First-principles data

compound & space group & system & functional & remark & result & lab value \\
\hline
rhombohedral SnBi2Se2Te2 & R3m & - & GFN1-xTB (tight binding) & - & frequency of the lowest Γ-point optical mode (negative values denote imaginary frequencies) 29.91 1/cm & - \\
orthorhombic Mg2Hg3SeSTe3 & C2221 & - & r2SCAN+D4 & - & conduction-band effective mass 0.09 mₑ & - \\
trigonal RbLiTcBr6 & P-31c & - & r2SCAN+rVV10 & - & conduction-band effective mass 9.30 mₑ & - \\
CaP3 & C2/m & - & r2SCAN & - & linear pressure coefficient of Eg -50.9 meV/GPa; theoretical dE_g/d ln V 2.91 eV; theoretical aV (lowest direct gap) 2.15 eV; modulus of hydrostatic compression 57.1 GPa & - \\
I4/mmm Gd2BiO2(101) on Pnma TaVO5(100) & - & - & r2SCAN+rVV10 with HSE06 band edges & this method failed a lab check: a barrier's change between two metals on one substrate; 4f levels left out & Schottky barrier height for electrons 0.0767 eV; Schottky barrier height for holes 3.42 eV & - \\
monoclinic SrCuSbOSe2 & P21/m & - & r2SCAN & - & Vzz(O) 8.78 ×10²¹ V/m²; EFG asymmetry (O) 0.01; size of the O NMR quadrupolar coupling CQ 5.43 MHz; highest zero-field quadrupole resonance frequency of the O nuclei 1.63 MHz & - \\
monoclinic Ba2AlSe3 & C2/m & - & HSE06 & - & theoretical electronic band gap 2.02 eV & - \\
Sc2InYN4 & P4mm & - & PET-OMAD-S+D3(BJ) (machine-learned potential) & - & C44 118.1 GPa; νH 0.227; polycrystalline longitudinal elastic wave velocity vl 7.769 km/s; speed of sound (shear waves, polycrystal) 4.618 km/s; θD from the mean sound velocity 663.8 K & - \\
tetragonal Mg2In8Al & P4/mmm & - & r2SCAN & - & unscreened free-carrier plasma energy ħω_p 7.62 eV; unscreened plasma energy (minimum over polarisation directions) 7.12 eV; energy of the lowest plasmon mode 11.47 eV; localised surface plasmon Q factor (−ε1/ε2) for 633 nm light 1.9; solar absorptance at zero transmittance 13 %; luminous transmittance of a 10 nm thick film 14 % & - \\
Nb2Si & Pnma & - & r2SCAN & - & unscreened free-carrier plasma energy ħω_p 3.41 eV; unscreened plasma energy (minimum over polarisation directions) 2.96 eV; energy of the lowest plasmon mode 20.38 eV; solar absorptance at zero transmittance 42 %; luminous transmittance of a 10 nm thick film 19 %; hyperbolic bandwidth 0.00 eV & - \\
tetragonal LaNiPdGe2 & P4/nmm & - & r2SCAN & - & single-crystal elastic constant C11 193 GPa; single-crystal elastic constant C12 60.5 GPa; single-crystal elastic constant C13 98.4 GPa; single-crystal elastic constant C33 182 GPa; single-crystal elastic constant C44 69.1 GPa; single-crystal elastic constant C66 33.6 GPa & - \\
cubic TiCo4Rh & F-43m & - & r2SCAN & - & unscreened free-carrier plasma energy ħω_p 3.15 eV; energy of the lowest plasmon mode 9.51 eV; localised surface plasmon Q factor (−ε1/ε2) for 633 nm light 0.23; solar absorptance at zero transmittance 34 %; luminous transmittance of a 10 nm thick film 20 %; mean interband ε″ (800–2500 nm) 74 & - \\
orthorhombic CoPt(NH3)4(C2O4)2·4H2O & I222 & - & HSE06 & - & theoretical direct gap Eg^dir 4.51 eV; theoretical Eg^SOC 4.20 eV & - \\
rhombohedral Pb2NiPdO6 & R3 & - & r2SCAN+U & - & energy above the convex hull 84 meV atom⁻¹; density ρ 9.02 g cm⁻³; formation energy per atom including spin-orbit coupling -0.905 eV/atom & - \\
monoclinic Bi2AlO4F & C2/m & - & PBEsol & - & frequency of the lowest Γ-point optical mode (negative values denote imaginary frequencies) 44.25 1/cm; average ε∞ 4.742; static refractive index n(0) averaged over directions 2.178 & - \\
hexagonal YZnSn & P63/mmc & (0001) biaxial strain, ε = +0.5% & vdW-DF3-opt2 & - & N(E) within ~0.2 eV of EF 0.500 states/eV per atom & - \\
tetragonal Hf2TiN3 & I4/mmm & - & r2SCAN+DMFT at 600 K with no U on the anions & - & ratio of DMFT to DFT optical spectral weight up to 0.5 eV 92 %; visible light transmittance of a 10 nm metal film (DMFT) 48 %; flat-surface solar absorptivity calculated by DMFT 25.2 %; absorption coefficient at a wavelength of 5000 nm from dynamical mean-field theory 66.1 per μm; R(5000 nm) from DMFT 96 %; PM-phase bandgap Eg in the DMFT calculation of optical spectra 0.0 eV & - \\
tetragonal DyNi4As2 & P42/mnm & - & r2SCAN & - & relative increase in electrical resistivity with temperature at 300 K 0.36 % per K; resistivity ρ at T = 77 K 6.0 uOhm cm; ρ_wire (8 nm, 300 K, best of three axes) 34 uOhm cm; current-weighted average electron MFP ⟨ℓ⟩ at 300 K 4.7 nm; Drude relaxation time at 300 K 15 fs; electron thermal conductivity ke at 300 K (WF law) 18 W/m-K & - \\
hexagonal La2PdGa3 & P63/mmc & - & r2SCAN & - & mean atomic volume 21.0 Å³ per atom & - \\
non-crystalline aluminum silicon magnesium scandium oxide (Si/(Al+Si+Mg+Sc) = 0.39, Mg/(Al+Si+Mg+Sc) = 0.08, Sc/(Al+Si+Mg+Sc) = 0.08) & - & - & a learned potential & - & density ρ 2.669 g cm⁻³; number of atoms per unit volume 77.427 atoms/nm³; mean cationic coordination number 4.335 & - \\
cubic BeZrIrAl & F-43m & - & HSE06 & - & theoretical electronic band gap 0.85 eV & - \\
hexagonal Zr5Sn3Ge & P63/mcm & - & r2SCAN & - & unscreened free-carrier plasma energy ħω_p 2.85 eV; unscreened plasma energy (minimum over polarisation directions) 2.24 eV; energy of the lowest plasmon mode 16.56 eV; solar absorptance at zero transmittance 49 %; luminous transmittance of a 10 nm thick film 25 %; hyperbolic bandwidth 0.00 eV & - \\
junction between ZnTe and MgSTe (50% Te), strained to GaSb (001) & - & - & HSE06 + spin-orbit coupling & - & conduction-band edge of the second layer above that of the first layer 0.058 eV; valence-band edge of the first layer above that of the second layer 0.941 eV; theoretical bandgap of the first layer 1.959 eV; theoretical bandgap of the second layer 2.958 eV & - \\
triclinic Cu(SCN)2 (copper(II) thiocyanate) & P-1 & - & r2SCAN+rVV10 & - & compression modulus 23 GPa & - \\
tetragonal Y4RuRh & I41/amd & - & r2SCAN & - & formation energy -0.41 eV/atom & - \\
monoclinic LiLuW2O8 & P2/c & - & r2SCAN & - & mean atomic volume 11.9 Å³ per atom & - \\
monoclinic Ca3Ag4Ga2 & C2/m & - & r2SCAN & - & position of the reflectivity dip 720 nm; reflectivity at the dip wavelength 62 % & - \\
monoclinic SnPO3F (tin(II) monofluorophosphate) & P21/c & substitutional antimony impurity at the tin site (Sb_Sn), in the growth limit that most favours this defect & r2SCAN+rVV10 with HSE06 band edges & further charges may be stable & formation energy E_f of the defect with charge +1 for a Fermi level at the top of the valence band -1.18 eV; formation energy E_f of the defect with charge 0 for a Fermi level at the top of the valence band 1.77 eV; formation energy E_f of the defect with charge -1 for a Fermi level at the top of the valence band 4.87 eV & - \\
triclinic C38H30Cl2O2P2Ru & P-1 & - & r2SCAN+rVV10 & - & E(VB) − E(VB−1) 0.41 eV & - \\
monoclinic BiTeSe & C2/m & - & r2SCAN + spin-orbit coupling & The undoped crystal's own electrons and holes change the coefficient by 10 μV/K or more up to 10¹⁹ per cm³ at 600 K and up to 10²⁰ at 900 K, and the second set's often at heavier doping and lower temperature too. Those values hang on the gap, and on giving electrons and holes the same relaxation time. r2SCAN usually makes a gap too narrow. HSE06 gives these bands a gap of 0.33 eV & smallest eigenvalue of the σ/τ tensor at zero doping and 300 K 0.0075 ×10¹⁸ per Ω m s; smallest eigenvalue of the σ/τ tensor at zero doping and 600 K 0.30 ×10¹⁸ per Ω m s; smallest eigenvalue of the σ/τ tensor at zero doping and 900 K 1.4 ×10¹⁸ per Ω m s & - \\
Cl & P21/c & at 1.5 GPa & HSE06+D3 & - & mean atomic volume 26.6 Å³ per atom & Cl (Cmce) at ambient pressure: volume = 29.05 Å³/atom (diffraction) \\
PdCu3(110)/GeS(001) interface & - & - & r2SCAN+rVV10 & this method failed a lab check: work of separation & interface separation energy 1.63 J/m² & - \\